- K₂TlRuCl₆ (P-1): r2SCAN+rVV10 V/N 27.8 Å³ per atom
- Ga₃AlP₃As (Amm2): SevenNet-0 (machine-learned potential) V/N 21.5 Å³ per atom
- FeSi-type rhodium germanide: r2SCAN V/N 14.8 Å³ per atom; vs experiment: RhGe (Pnma): volume 15.01 Å³/atom (diffraction)
- Mg₂Cd₂TeSe₃ (C2): r2SCAN+rVV10 V/N 28.7 Å³ per atom
- Mg₂Au₃Sb (P-3m1): PET-MAD-S 1.6 (machine-learned potential) V/N 19.4 Å³ per atom
- ZrPt₆Ga (P4/mmm): r2SCAN V/N 15.6 Å³ per atom
- Ba₂Au₄Sn₃Bi (P-4m2): r2SCAN V/N 27.1 Å³ per atom
- BaCo2Sn2O7 (C2/m): r2SCAN+U V/N 12.4 Å³ per atom
- Zr₃Ti₃Te₄ (Amm2): rVV10 V/N 24.6 Å³ per atom
- KNaCdO₂ (C2/m): PBEsol V/N 17.0 Å³ per atom
- antifluorite magnesium germanide: SCAN V/N 21.5 Å³ per atom
- Rb₂PuSnTe₄ (P2/m): r2SCAN+rVV10 V/N 37.8 Å³ per atom